Compound & Symmetry & System & Theory & Remark & Result & lab value \\
\hline
Ni3In & P63/mmc & - & r²SCAN & - & number of electrons in occupied 3d states per Ni atom 8.9; occupied Ni 3d band center relative to the Fermi level -1.74 eV; number of electrons in occupied 5s states per In atom 1.3; occupied In 5s band center relative to the Fermi level -6.52 eV; number of electrons in occupied 5p states per In atom 2.5; occupied In 5p band center relative to the Fermi level -3.78 eV & - \\
V4GaC2As & P-6m2 & - & r²SCAN & - & main component V$_{zz}$ of the EFG tensor at As -10.9 ×10²¹ V/m²; arsenic electric field gradient (EFG) asymmetry parameter 0.00; abs(C$_{Q}$) for As 82.0 MHz; highest-frequency As NQR line 41.0 MHz & - \\
SrCdZnO$_{3}$ & P2$_{1}$/m, #11 & - & r²SCAN & - & energy above the convex hull 42 meV/atom; cohesive energy of the solid 4.07 eV atom⁻¹; crystal density 6.45 g cm⁻³ & - \\
Ba$_{3}$Fe$_{2}$TiO$_{9}$ & P6$_{3}$mc, #186 & - & HSE & - & calculated E$_{g}$^dir 1.97 eV & - \\
Fe$_{2}$Ni$_{3}$Cu (101) & P4/mmm, #123 & 12.1 Å slab & r²SCAN+rVV10 & doubtful: it includes the strain energy of another functional's geometry & surface formation energy 2.73 J/m^2 & - \\
C18H16N2 & P-1 & - & r²SCAN+rVV10 shifted to the HSE06 gap & - & E$_{onset}$ (direct absorption, α = 1/μm) 3.09 eV; calculated absorption onset energy minus bandgap 0.21 eV; E$_{onset}$ (direct absorption, α = 10/μm) 3.16 eV; direct optical absorption coefficient α at λ = 589 nm 0.00 per μm; ideal solar cell efficiency η (thickness L = 0.5 μm, direct absorption) 3.1 % & - \\
LiPb(CO$_{3}$)$_{2}$ & R$\bar{3}$, #148 & - & r²SCAN shifted to the HSE06 gap & - & direct optical absorption coefficient α at λ = 589 nm 31 per μm & - \\
SrMn$_{3}$Br$_{8}$ & R$\bar{3}$m, #166 & - & r²SCAN+U+rVV10 & - & energy above the convex hull 50 meV/atom; crystal density 4.21 g cm⁻³ & - \\
cubic perovskite BaNpO$_{3}$ & - & - & r²SCAN+U & - & energy above the convex hull 45 meV/atom; crystal density 8.00 g cm⁻³ & - \\
Ir2SnGe & Pbcm & 2 + 2 superlattice & GGA-PBEsol & - & calculated bandgap 0.00 eV & - \\
VNICl$_{3}$ & P$\bar{1}$, #2 & two-dimensional structure, 1 layer thick & r²SCAN+D3(BJ) & - & calculated bandgap 1.39 eV & - \\
CrGa & P4/nmm & - & GGA-PBEsol & - & atomic volume 12.8 A^3/atom & CrGa (R-3m): volume 13.78 Å³/atom (diffraction) \\
Ca$_{2}$Ag$_{5}$Zn$_{12}$ & R$\bar{3}$m, #166 & - & r²SCAN & - & average Bader volume of Ca 14.3 Å3; average Bader volume of Ag 18.7 Å3; average Bader volume of Zn 16.7 Å3 & - \\
Ba$_{2}$CaRuO$_{6}$ (100) & Fm$\bar{3}$m, #225 & O termination above 2 Ba & r²SCAN & - & E$_{vac}$ − E$_{F}$ 3.80 eV & - \\
Nd$_{5}$As$_{2}$O$_{10}$Cl & C2/m, #12 & - & r²SCAN & - & atomic volume 16.0 A^3/atom & - \\
ScCo on top of H-terminated diamond(001) & - & - & r²SCAN with HSE06 band edges & this method failed its lab check & Φ$_{Bn}$ 4.30 eV; Φ$_{Bp}$ 0.99 eV & - \\